First-principles data

At the r²SCANh level, monoclinic La₂Ti₃O₉ [P2₁/m, no. 11] shows a calculated least direct gap of 3.75 eV, a calculated band gap with spin-orbit coupling of 3.54 eV, a density of 5.47 g/cm³ and an energy above competing phases of 21 meV/atom.

According to hybrid DFT (HSE06), SrZnV(PO4)2 [P-1] has a calculated least direct gap of 3.35 eV.

At the r²SCAN+rVV10 level, triclinic C₈H₁₀FeN₄O₆S₂ [P1̄, no. 2] shows a calculated least direct gap of 1.23 eV.

According to hybrid DFT (HSE06), Cu3O [P42/nnm] has a calculated least direct gap of 1.38 eV.

At the hybrid DFT (HSE06) level, orthorhombic CsLuZnS₃ [Cmcm, no. 63] shows a calculated least direct gap of 3.74 eV and a calculated band gap with spin-orbit coupling of 3.65 eV.

At the hybrid DFT (HSE06) level, rhombohedral Li₂MnGeBr₆ [R3, no. 146] shows a calculated least direct gap of 3.93 eV.

At the hybrid DFT (HSE06) level, beta-CuSCN [R3m, no. 160] shows a calculated least direct gap of 3.67 eV, a density of 2.81 g/cm³ and an energy above competing phases of 257 meV/atom. Experimentally, CuSCN (phase not stated) has a density of 2.85 g/cm³ (288 to 298 K). Experimentally, CuSCN (rhombohedral beta-CuSCN, R3m) has a smallest direct gap of 3.84 eV (film, UV-vis absorption).

At the hybrid DFT (HSE06) level, Mg4W2O9 [C2/c] shows a calculated least direct gap of 1.68 eV.

According to r²SCAN+U, triclinic CaMn₂(P₂O₇)₂ [P1, no. 1] has a calculated least direct gap of 1.45 eV.

At the hybrid DFT (HSE06) level, triclinic Cu₂AuF₈ [P1̄, no. 2] shows a calculated least direct gap of 0.33 eV.

According to hybrid DFT (HSE06), cubic CdBr₂ [Pa3̄, no. 205] has a calculated least direct gap of 2.37 eV. Experimentally, CdBr2 (R-3m) has a band gap of 4.47 eV.

According to hybrid DFT (HSE06), orthorhombic C₂H₄N₆O [Pnn2, no. 34] has a calculated least direct gap of 5.36 eV and a calculated band gap with spin-orbit coupling of 4.94 eV.

According to hybrid DFT (HSE06), monoclinic C₁₀H₈CuN₁₀ [P2₁/c, no. 14] has a calculated least direct gap of 3.65 eV.

According to hybrid DFT (HSE06), tetragonal Rb₂Cd₂BiAs [P4mm, no. 99] has a calculated least direct gap of 0.44 eV and a calculated band gap with spin-orbit coupling of 0.00 eV.

According to hybrid DFT (HSE06), rhombohedral SrB₂S₄ [R3̄, no. 148] has a calculated least direct gap of 3.93 eV.

At the hybrid DFT (HSE06) level, orthorhombic La₂CuTi₄O₁₂ [Cmmm, no. 65] shows a calculated least direct gap of 2.61 eV, a density of 5.44 g/cm³ and an energy above competing phases of 118 meV/atom.